Calculated properties

r²SCAN gives orthorhombic Ta2Rh3Ir3 in Pmmm an unscreened intraband plasma energy of 5.32 eV, a lowest unscreened intraband plasma energy over electric-field directions of 4.93 eV, a solar absorptance αs (opaque) of 41 %, a luminous transmittance of a 10 nm thick film of 10 %, a width of the photon-energy range with hyperbolic dispersion of 0.00 eV and a mean imaginary part of the interband dielectric function from 800 to 2500 nm of 27.

r²SCAN predicts that monoclinic Li2S5O16 in C2/c has a volume per atom of 13.0 Å³ per atom.

r²SCAN predicts that orthorhombic lithium orthotitanate (Li4TiO4) in Cmcm (at 300 K) has a phonon thermal conductivity along the a axis of 9.7 W m-1 K-1, a κph ∥ b of 8.3 W m-1 K-1 and a phonon thermal conductivity parallel to c of 12 W m-1 K-1.

r2SCAN+rVV10 predicts that KSnSb in P63mc has an ab-plane hole mass of 1.2 m0 and a hole effective mass along the c axis of 0.14 m0.

r²SCAN predicts that hcp gadolinium metal has an absorption cross section per unit volume of a small sphere in water from 400 to 700 nm of 18 μm²/μm³ and an absorption cross section per unit volume of a small sphere in water from 700 to 1350 nm of 5.1 μm²/μm³.

r2SCAN+rVV10 with HSE06 band edges predicts that the PdCoO2(01-12)/CuScO2(10-10) interface (remark: this method failed a lab check: a barrier's change between two metals on one substrate) has a Schottky barrier to the conduction band of 2.19 eV and a Schottky barrier to the valence band of 1.46 eV.

r²SCAN predicts that cubic Ni2TiAl in Fm-3m has an interband contribution to ε2 at 0.5 eV of 35, an interband contribution to ε2 at 0.75 eV of 45, an interband contribution to ε2 at 1 eV of 22, an interband contribution to ε2 at 1.25 eV of 12, an interband contribution to ε2 at 1.5 eV of 9.1 and an interband contribution to ε2 at 2 eV of 15.

TASK gives NaGaSe2 in I-42d a computed direct band gap of 3.569 eV.

r²SCAN gives Sr2ScPt7P3 in I-4m2 a computed E_gap with SO coupling of 0.00 eV.

HSE06 gives hexagonal AgVS2 in P6_3/mmc a max. abs. magnetic moment per V atom (within atomic spheres) of 1.27 μB.

M05-2X predicts that monoclinic C18H10Cl2O2S2 in P2_1/c has a computed VBM–CBM gap of 4.26 eV.

r²SCAN predicts that tetragonal ZrIrPtIn in I-4m2 has a magnitude of the In quadrupole coupling constant of 80.5 MHz and a highest-frequency In NQR line of 13.4 MHz.

r2SCAN+rVV10 gives Ba2InN in Cmcm an interband contribution to ε2 at 0.5 eV of 22, an interband contribution to ε2 at 0.75 eV of 12, an interband contribution to ε2 at 1 eV of 8.5, an interband contribution to ε2 at 1.25 eV of 8.8, an interband contribution to ε2 at 1.5 eV of 9.2 and an interband contribution to ε2 at 2 eV of 15.

r²SCAN gives rhombohedral La2Pd6As in R-3m a ΔEf of -0.85 eV per atom.

HSE06 predicts that orthorhombic RuBrF3 in Cmmm has a computed VBM–CBM gap of 2.73 eV.

In the lab, the interface of GaAs with MgO shows a conduction band offset of 2.2 eV (MgO's edge is the higher, n-type GaAs). In the lab, the interface of MgO with GaAs shows a valence band offset of 4.2 eV (in size, (001) face, MgO on GaAs(001), photoemission). r2SCAN+rVV10 with HSE06 band edges gives F-43m GaAs(110) on Fm-3m MgO(100) a band offset VBM(GaAs) − VBM(MgO) of 1.41 eV and a band offset CBM(GaAs) − CBM(MgO) of -3.98 eV.

mTASK gives a neutral Ga-on-Co antisite in AgCo2GaF8 in Cmmm (24-atom cell) (remark: not the ground state) a net μ_spin per cell of 8.014 μB and a maximum local spin moment of 2.778 μB.

r2SCAN+rVV10 gives the NdZn(100)/Fe3Si(100) interface a work per unit area to separate the interface into two free surfaces of 3.41 J/m2, a closest atomic contact across the interface of 2.41 Å and a work function difference (NdZn minus Fe3Si) of -0.13 eV.

r²SCAN predicts that Sc3ZnO in Cmcm has a ⟨V_Bader⟩(Sc) of 13.4 Å^3, a ⟨V_Bader⟩(Zn) of 30.0 Å^3 and a ⟨V_Bader⟩(O) of 12.7 Å^3.

r²SCAN gives monoclinic CsRb2NbSe3Te in Cm a low-frequency dielectric constant of 7.5.

r²SCAN gives Cs2ZnPb in Cmcm a Pb 6p electron count per atom (filled states) of 4.0 and an occupied Pb 6p band center relative to the valence band maximum of -1.05 eV.

r2SCAN+rVV10 with HSE06 band edges predicts that the MgO2H2(0001)/CaSc2O4(100) heterointerface has a band offset VBM(MgO2H2) − VBM(CaSc2O4) of -1.14 eV and a band offset CBM(MgO2H2) − CBM(CaSc2O4) of 0.212 eV.

r²SCAN predicts that tetragonal MnPdGa2 in P4/mmm (remark: metallic, and in good metals electrons carry most of the heat) has a Pugh's ratio B/G of 2.48, a longitudinal elastic wave velocity (vl) of 4.56 km/s, a sound velocity vT (shear mode) of 2.33 km/s, an average sound speed v_avg of 2.62 km/s, a Debye temperature of 320 K and a κph,min of 0.87 W m-1 K-1.

HSE06 predicts that magnesium substituting for scandium (Mg_Sc) in orthorhombic scandium orthoniobate (ScNbO4) in Pnc2 (remark: further charges may be stable) has a (+1/+2) double donor level above the valence band of 0.78 eV, a (+1/+2) double donor level below the conduction band of 4.14 eV, a (-1/+1) transition level above the valence band of 1.06 eV and a (-1/+1) transition level below the conduction band of 3.85 eV.

r2SCAN with HSE06 band edges predicts that fluorine substituting for oxygen (F_O) in tetragonal La2Ag2O2TeSe in P4mm (in the growth that favours it most) has a formation energy (charge 0, Fermi level at VBM) of 1.53 eV and a formation energy (charge -1, Fermi level at VBM) of 3.70 eV.

r²SCAN predicts that hexagonal TiMo2AlC2 in P6_3/mmc has an average vibrational frequency of the titanium atoms of 305 cm^-1, an average vibrational frequency of the molybdenum atoms of 201 cm^-1, an average vibrational frequency of the aluminum atoms of 255 cm^-1 and an average vibrational frequency of the carbon atoms of 622 cm^-1.

r²SCAN predicts that B2 YAl has a computed VBM–CBM gap of 0.00 eV.

r2SCAN+rVV10 gives the 121Sb Mössbauer spectrum of orthorhombic Ba5Mg2Sb5F in Cmcm an average isomer shift relative to InSb of 0.97 mm/s.

r²SCAN gives cubic Ti2Co6B in Fm-3m a magnetic moment on the titanium atom of -0.46 μB, a magnetic moment on the cobalt atom of 0.77 μB and a magnetic moment on the boron atom of -0.06 μB.

r²SCAN predicts that tetragonal Ni9Ge2Sb in P4/mmm has an elastic stiffness constant C11 of 307 GPa, an elastic stiffness constant C12 of 152 GPa, an elastic stiffness constant C13 of 156 GPa, an elastic stiffness constant C33 of 301 GPa, an elastic stiffness constant C44 of 106 GPa and an elastic stiffness constant C66 of 104 GPa.

When unstrained WO3 (P4/ncc) is measured, the volume is 13.74 Å³/atom (diffraction). PBEsol gives tetragonal tungstic oxide in P4/ncc (-1.5% uniaxial strain along [001]) (remark: doubtful: the cell's symmetry or starting geometry may have kept it from a lower structure) a volume per atom of 13.8 Å³ per atom.

r2SCAN with HSE06 band edges gives a vacant calcium site (Va_Ca) in monoclinic Ca3HfZr2N6 in C2/m (site 2a at 0 0 0) (remark: further charges may be stable) a (-2/+2) transition level above the valence band of 0.10 eV and a (-2/+2) transition level below the conduction band of 1.31 eV.